AgZnAl (space group Pnma) was studied in a learned potential, quasi-harmonic to first order, at constant pressure, on a structure that the potential relaxed and DFT didn't, where its Cp at 300 K (MLIP) equals 74.7 J/(mol K).
Within PET-OMAD-S (machine-learned potential), ordered Sc0.75In0.25N (space group I4/mmm) is found to have a lowest Γ-point phonon frequency excluding acoustic modes (imaginary reported as negative) of 169.1 cm⁻¹, an isotropically averaged linear thermal expansion coefficient (TEC) at 300 K of 8.952 ppm/K, an in-plane (⊥ c) coefficient of linear thermal expansion at 300 K of 9.291 ppm/K, an αc at 300 K of 8.273 ppm/K, a Grüneisen parameter at 300 K of 1.857 and a molar heat capacity at constant pressure and 300 K of 39.74 J/(mol K).
MgTiB4 (space group Pmmm) was studied in PBEsol, where its isotropically averaged linear thermal expansion coefficient (TEC) at 300 K equals 6.260 ppm/K, its Grüneisen parameter at 300 K equals 1.294, its molar heat capacity at constant pressure and 300 K equals 93.54 J/(mol K) and its entropy (298.15 K) equals 62.64 J/(mol K).
NbRh (space group P4/mmm) was studied in PBEsol, where its lowest Γ-point phonon frequency excluding acoustic modes (imaginary reported as negative) equals 158.9 cm⁻¹, its isotropically averaged linear thermal expansion coefficient (TEC) at 300 K equals 8.060 ppm/K, its in-plane (⊥ c) coefficient of linear thermal expansion at 300 K equals 9.649 ppm/K, its αc at 300 K equals 4.883 ppm/K, its Grüneisen parameter at 300 K equals 2.241 and its molar heat capacity at constant pressure and 300 K equals 49.40 J/(mol K).
wurtzite BeTe was studied in PBEsol, where its entropy (298.15 K) equals 53.00 J/(mol K).
cubic SrMoO3 (space group Pm-3m) (double counting: following, kelvin: 600) was studied in PBEsol+DMFT at 600 K, where its relative DMFT spectral weight of the magnetic ions at the poorer gap edge (taken as 0 for no gap or a gap set by a wide band) equals 0.0 % and its electronic heat capacity coefficient by DMFT equals 8.0 mJ/(mol K²). When SrMoO3 (Imma) is measured, the Sommerfeld coefficient is 7.9 mJ/(mol K²) (roughly, from the heat capacity, on single crystals).
D022 VAl3 was studied in PBEsol, where its lowest Γ-point phonon frequency excluding acoustic modes (imaginary reported as negative) equals 220.7 cm⁻¹, its isotropically averaged linear thermal expansion coefficient (TEC) at 300 K equals 10.05 ppm/K, its in-plane (⊥ c) coefficient of linear thermal expansion at 300 K equals 9.694 ppm/K, its αc at 300 K equals 10.77 ppm/K, its Grüneisen parameter at 300 K equals 1.544 and its molar heat capacity at constant pressure and 300 K equals 87.68 J/(mol K).
Within PBEsol, rock salt LiI is found to have an isotropically averaged linear thermal expansion coefficient (TEC) at 300 K of 46.88 ppm/K, a Grüneisen parameter at 300 K of 2.062, a molar heat capacity at constant pressure and 300 K of 51.98 J/(mol K) and an entropy (298.15 K) of 83.22 J/(mol K). When it is measured, the linear thermal expansion coefficient is 58 10⁻⁶/K (NaCl type), the Grüneisen parameter is 2.22 (298.15 K, thermodynamic), the heat capacity is 51 J/(mol K) (298.15 K, evaluated compilation) and the standard entropy is 86.7 J/(mol K) (cubic, 298 K).
Within PET-OMAD-S (machine-learned potential), Zn3STe2 (space group I-4m2) is found to have a lowest Γ-point phonon frequency excluding acoustic modes (imaginary reported as negative) of 50.38 cm⁻¹, an isotropically averaged linear thermal expansion coefficient (TEC) at 300 K of 9.978 ppm/K, a Grüneisen parameter at 300 K of 1.048, a molar heat capacity at constant pressure and 300 K of 143.28 J/(mol K) and an entropy (298.15 K) of 224.28 J/(mol K).
HfCo2Si2 (space group I4/mmm) was studied in PET-OMAD-S (machine-learned potential), where its lowest Γ-point phonon frequency excluding acoustic modes (imaginary reported as negative) equals 138.2 cm⁻¹, its isotropically averaged linear thermal expansion coefficient (TEC) at 300 K equals 8.148 ppm/K, its Grüneisen parameter at 300 K equals 1.699, its molar heat capacity at constant pressure and 300 K equals 107.45 J/(mol K) and its entropy (298.15 K) equals 121.90 J/(mol K).
Within PBEsol, cubic ZrAl3 is found to have a lowest Γ-point phonon frequency excluding acoustic modes (imaginary reported as negative) of 214.9 cm⁻¹, an isotropically averaged linear thermal expansion coefficient (TEC) at 300 K of 11.23 ppm/K, a Grüneisen parameter at 300 K of 1.651, a molar heat capacity at constant pressure and 300 K of 92.16 J/(mol K) and an entropy (298.15 K) of 100.20 J/(mol K). Experiment gives ZrAl3 (tetragonal, I4/mmm) a linear thermal expansion coefficient of 12.1 10⁻⁶/K.
LiBeAs (space group P4/nmm) was studied in PET-OMAD-S (machine-learned potential), where its lowest Γ-point phonon frequency excluding acoustic modes (imaginary reported as negative) equals 113.5 cm⁻¹, its isotropically averaged linear thermal expansion coefficient (TEC) at 300 K equals 19.47 ppm/K, its in-plane (⊥ c) coefficient of linear thermal expansion at 300 K equals 18.82 ppm/K, its αc at 300 K equals 20.78 ppm/K, its Grüneisen parameter at 300 K equals 1.243 and its molar heat capacity at constant pressure and 300 K equals 64.50 J/(mol K).
Li2CoO3 (space group Fddd) was studied in a learned potential, quasi-harmonic to first order, at constant pressure, on a structure that the potential relaxed and DFT didn't, where its Cp at 300 K (MLIP) equals 111.0 J/(mol K).
In2AsN (space group P-4m2) was studied in PBEsol, where its isotropically averaged linear thermal expansion coefficient (TEC) at 300 K equals 4.874 ppm/K, its Grüneisen parameter at 300 K equals 0.686, its molar heat capacity at constant pressure and 300 K equals 90.12 J/(mol K) and its entropy (298.15 K) equals 131.04 J/(mol K).
ordered AlSb0.5P0.5 (space group P-4m2) was studied in PBEsol, where its isotropically averaged linear thermal expansion coefficient (TEC) at 300 K equals 3.733 ppm/K, its Grüneisen parameter at 300 K equals 0.508, its molar heat capacity at constant pressure and 300 K equals 43.86 J/(mol K) and its entropy (298.15 K) equals 54.78 J/(mol K).
Within PBEsol, Ag2BrCl (space group P4/mmm) is found to have an isotropically averaged linear thermal expansion coefficient (TEC) at 300 K of 29.73 ppm/K, a Grüneisen parameter at 300 K of 2.579, a molar heat capacity at constant pressure and 300 K of 104.76 J/(mol K) and an entropy (298.15 K) of 201.08 J/(mol K).
K6CaTeSe3 (space group P6_3mc) (element: K) was studied in r2SCAN+rVV10, harmonic, where its ratio of the frequencies just above and just below the lowest phonon gap in r2SCAN (1 for a gapless spectrum) equals 1.17, its r2SCAN-calculated energy of zero-point motion equals 20.2 meV atom⁻¹, its vibrational entropy S_vib at 298 K (r2SCAN) equals 490 J/(mol K), its K phonon band center from r2SCAN equals 104 cm⁻¹, its average spring constant of potassium atoms at the r2SCAN level with a dispersion correction equals 28 N/m and its one-dimensional root-mean-square displacement of potassium at 0 K from r2SCAN equals 0.07 Å.
CaMg2Bi2 (space group P-3m1) (at 1 GPa) was studied in PBEsol, where its lowest Γ-point phonon frequency excluding acoustic modes (imaginary reported as negative) equals 58.12 cm⁻¹, its isotropically averaged linear thermal expansion coefficient (TEC) at 300 K equals 13.88 ppm/K, its in-plane (⊥ c) coefficient of linear thermal expansion at 300 K equals 12.29 ppm/K, its αc at 300 K equals 17.07 ppm/K, its Grüneisen parameter at 300 K equals 1.280 and its molar heat capacity at constant pressure and 300 K equals 120.95 J/(mol K).
Within PET-OMat, harmonic, on a structure that the potential relaxed and DFT didn't, LiAgF3 (space group Pca2_1) is found to have an upper-to-lower edge frequency ratio of the lowest phonon band gap (machine-learning potential, 1 if no gap) of 1, a MLIP zero-point energy E_ZPE of 43.6 meV atom⁻¹ and a S_vib (298 K, MLIP) of 140.5 J/(mol K).
Within PBEsol, KSbO3 (space group R-3) is found to have a lowest Γ-point phonon frequency excluding acoustic modes (imaginary reported as negative) of 130.5 cm⁻¹, an isotropically averaged linear thermal expansion coefficient (TEC) at 300 K of 11.53 ppm/K, a Grüneisen parameter at 300 K of 1.082, a molar heat capacity at constant pressure and 300 K of 98.35 J/(mol K) and an entropy (298.15 K) of 107.80 J/(mol K).
Within a learned potential, harmonic, on a structure that the potential relaxed and DFT didn't, TiTcRuSb (space group F-43m) (element: Sb) is found to have an upper-to-lower edge frequency ratio of the lowest phonon band gap (machine-learning potential, 1 if no gap) of 1, a MLIP zero-point energy E_ZPE of 37.4 meV atom⁻¹, a S_vib (298 K, MLIP) of 111.2 J/(mol K), an average vibrational frequency of Sb from a machine-learning potential of 175 cm⁻¹ and a MLIP-predicted per-axis RMS thermal displacement of Sb atoms at 298 K of 0.054 Å.
Within r2SCAN+U, harmonic, at constant volume, Li4WO5 (space group Cm) is found to have a phonon heat capacity at 298 K in the harmonic approximation (r2SCAN+U) of 183 J/(mol K).
Sr2SF2 (space group P-3m1) (temperature: 300) was studied in self-consistent phonons (a learned potential corrected by r2SCAN, on DFT's structure as the potential relaxed it when warm), where its vibrational entropy at 300 K by SCPH in a potential corrected to r2SCAN equals 151.5 J/(mol K) and its SCPH stabilisation temperature with a machine-learned force field corrected to the r2SCAN level equals 0.0 K.
BeThB2O6 (space group Pca2_1) was studied in r2SCAN, harmonic, where its ratio of the frequencies just above and just below the lowest phonon gap in r2SCAN (1 for a gapless spectrum) equals 1, its r2SCAN-calculated energy of zero-point motion equals 109.3 meV atom⁻¹ and its vibrational entropy S_vib at 298 K (r2SCAN) equals 120 J/(mol K).